Formula & Symmetry & Case & Theory & Remark & Result & experiment \\
\hline
Ca2Bi10O17 & Cm & - & r2SCAN+rVV10 & - & electron mass (at 2° from a) 0.43 m_e; electron mass (at 2° from the normal to the ab plane) 1.4 m_e; electron mass (along b) 1.5 m_e & - \\
lanthanum aluminum fluoride (LaAlF6) & Fm-3m & +2% strain along [110], no Poisson relaxation & AM05 & - & energy relative to the unstrained cell 2.746 meV/atom; uniaxial stress, positive in tension 2.364 GPa & - \\
barium tungsten oxide (Ba2WO5) & Pnma & - & GW (G0W0@r2SCAN) & - & computed band gap 4.71 eV & band gap 3.9 eV (powder, UV-vis diffuse reflectance) \\
potassium uranium niobium oxide (K4UNb3O12) & Im-3m & - & r2SCAN+U & - & energy above hull 33 meV/atom; density 5.30 g/cm³ & - \\
MnFeO(BO3) & Pnma & - & r2SCAN+U & - & energy above hull 10 meV/atom; density 4.32 g/cm³ & - \\
calcium titanium molybdenum oxide (Ca2TiMoO6) & P2_1/c & - & r2SCAN+U & - & quadrupole coupling size (Ti) 18.7 MHz; highest NQR line (Ti) 3.95 MHz; field gradient Vzz (Mo) -10.7 ×10²¹ V/m²; field gradient's asymmetry (Mo) 0.16; quadrupole coupling size (Mo) 5.68 MHz; highest NQR line (Mo) 1.70 MHz & - \\
potassium chloride (KCl3) & R-3m & - & PET-OMAD-S (machine-learned potential) & - & volume 38.1 Å³ per atom & - \\
Pb6CdTeO10 & C2221 & (110) surface, ending in Pb over half a plane of Pb2O2 and O, from the bulk band edges & hybrid DFT (HSE06) & - & surface ionization energy 5.54 eV & - \\
cadmium zinc selenide (CdZnSe2) & P3m1 & Zn-site Li (Li_Zn), in the growth environment that most promotes this defect & r2SCAN+rVV10 with HSE06 band edges & - & formation energy with Fermi level in mid gap -0.03 eV & - \\
Fe-Zn compound FeZn3 & P6_3/mmc & - & DFT (r2SCAN) & - & magnetisation 0.24 T; spin polarisation at Fermi level -11 % & - \\
As1 In2 N1 & P3m1 & - & DFT (LDA) & doubtful: it includes the strain energy of another functional's geometry & energy of formation 0.03 eV per atom & - \\
alpha-HgI2 & P4_2/nmc & - & HSE06+SOC & - & undoped Seebeck coefficient (a, 900 K) -637 μV/K; undoped Seebeck coefficient (c, 900 K) -760 μV/K & - \\